Within r2SCAN, orthorhombic Ti3AlB4 (Pmmm, #47) is found to have an absorption of a small sphere in water (400 to 700 nm) of 13 μm²/μm³ and an absorption of a small sphere in water (700 to 1350 nm) of 5.3 μm²/μm³. Sc3NiIr2 (Cmmm) was studied in r2SCAN, where its colour CIELAB (L*) equals 72, its colour CIELAB (a*) equals 7, its colour CIELAB (b*) equals 13 and its colour CIELAB (C*) equals 15. tetragonal KReF8 (P4/nmm, #129) was studied in r2SCAN, where its field gradient Vzz (K) equals 1.15 ×10²¹ V/m², its field gradient's asymmetry (K) equals 0.00, its quadrupole coupling size (K) equals 1.67 MHz, its highest NQR line (K) equals 0.836 MHz, its field gradient Vzz (Re) equals 23.3 ×10²¹ V/m² and its field gradient's asymmetry (Re) equals 0.00. tetragonal Ba3In2O6 (I4/mmm, #139) was studied in HSE06, where its computed least direct gap equals 2.84 eV and its computed band gap with spin-orbit coupling equals 2.10 eV. Experimentally, Ba3In2O6 (I4/mmm) has a band gap of 2.8 eV (tetragonal, powder). A neutral Bi vacancy defect in orthorhombic NiBi (Cmcm, #63) (Bi-rich) was studied in r2SCAN, where its unrelaxed formation energy equals 1.73 eV. Ti6Zn5Al (Cmmm) was studied in r2SCAN, where its absorption of a small sphere in water (400 to 700 nm) equals 16 μm²/μm³ and its absorption of a small sphere in water (700 to 1350 nm) equals 4.1 μm²/μm³. monoclinic Na3PuV2Se6 (C2/m, #12) was studied in r2SCAN, where its site moments (Pu) equals 4.47 μB and its site moments (V) equals 2.15 μB. Within r²SCAN with HSE06 band edges, Ta3Y on amorphous Al2O3 (remark: a learned potential made the glass; doubtful) is found to have a hole barrier of 4.94 eV. Within r2SCAN, hexagonal ScAgNiGa (P63mc, #186) is found to have a formation energy of -0.42 eV per atom. monoclinic GeIBr2 (C2/m, #12) (at 8 GPa) was studied in HSE06+D3, where its computed smallest direct gap equals 2.851 eV. orthorhombic Sc4Sb3Se (Cmmm, #65) was studied in r2SCAN, where its elastic constant (C44) equals 34.3 GPa, its elastic constant (C55) equals 69.2 GPa and its elastic constant (C66) equals 33.7 GPa. Within r2SCAN, tetragonal Pd2AuZn (P4/mmm, #123) is found to have a computed band gap of 0.00 eV. Sr6CuRu2O12 (C2/m) (at 300 K) was studied in r2SCAN, where its frequency below which heat is carried (50%) equals 55 cm-1 and its frequency below which heat is carried (90%) equals 239 cm-1. tetragonal VPdAu (I4mm, #107) was studied in r2SCAN, where its formation energy equals -0.23 eV per atom. tetragonal Ba2Rh2SnSi (P4mm, #99) was studied in HSE06, where its computed band gap equals 0.00 eV. TmPd2Ge (Pnma) was studied in r2SCAN, where its interband ε2 (3 eV) equals 12 and its interband ε2 (5 eV) equals 7.3. Within r²SCAN+U, tetragonal FeTiMoO6 (P42nm, #102) is found to have a hole mass (along c) of 6.0 m_e. Within r2SCAN, tetragonal Fe4CoGa(001) (P4/mmm, #123) is found to have a work function of 4.47 eV. Within r2SCAN, tetragonal ScNi2Zn (P4/mmm, #123) (on the lattice of TiNi2Zn) is found to have a bulk modulus of 188 GPa. Within r2SCAN, hexagonal NiPdP (P-62m, #189) is found to have a plasma frequency of 3.90 eV, a rms Fermi velocity of 3.41 ×10⁵ m/s, a resistivity times mean free path of 12.6 ×10⁻¹⁶ Ω m², a lowest plasma frequency of 3.85 eV, a highest plasma frequency of 3.92 eV and a resistivity times mean free path along best axis of 12.4 ×10⁻¹⁶ Ω m². LiGaS2 (Pna21) was studied in r2SCAN, where its mean electron effective mass equals 0.45 electron masses. Within r²SCAN+rVV10, monoclinic C16H12O2S2 (P21/c, #14) is found to have an energy above hull of 199 meV/atom, a cohesive energy of 5.18 eV/atom and a density of 1.55 g/cm³. tetragonal Li4Au2InSn (I-42d, #122) was studied in r2SCAN, where its volume equals 17.0 Å³ per atom. monoclinic Sr2LaRhO6 (P21/c, #14) was studied in r2SCAN, where its magnetisation equals 0.16 T and its spin polarisation at Fermi level equals -100 %. orthorhombic MgCd2S3 (Cmc21, #36) was studied in r2SCAN, where its volume equals 24.4 Å³ per atom. Within PBEsol, SrMg2ZnGa (I4mm) is found to have a lowest optical phonon at the zone centre (negative if imaginary) of 96.96 cm⁻¹. orthorhombic Mg3MoN4 (Pmn21, #31) was studied in r2SCAN, where its formation energy equals -1.00 eV per atom. Within r²SCAN+rVV10, orthorhombic Eu2CdP2 (Cmc21, #36) is found to have a formation energy of -1.13 eV per atom. Within r²SCAN+rVV10, a-Ta-Y-Hf-O (cation ratio Ta:Y:Hf = 58:31:11) (remark: a learned potential made the glass) is found to have a harmonic heat capacity (500 K) of 0.373 J/(g K) and a harmonic heat capacity (600 K) of 0.386 J/(g K). A Cl atom occupying an O lattice site in rooseveltite (BiAsO4) (site 4e at 0.16 0.5 0.24) was studied in DD-RSH-CAM, where its transition level above valence band (+1/-1) equals 4.08 eV and its transition level below conduction band (+1/-1) equals 1.74 eV. tetragonal Sc2PtAl4Si2 (I4/mmm, #139) was studied in r2SCAN, where its formation energy equals -0.71 eV per atom. Within r2SCAN, Sc5HfNi6 (Immm) is found to have an absorption of a small sphere in water (400 to 700 nm) of 19 μm²/μm³ and an absorption of a small sphere in water (700 to 1350 nm) of 9.9 μm²/μm³.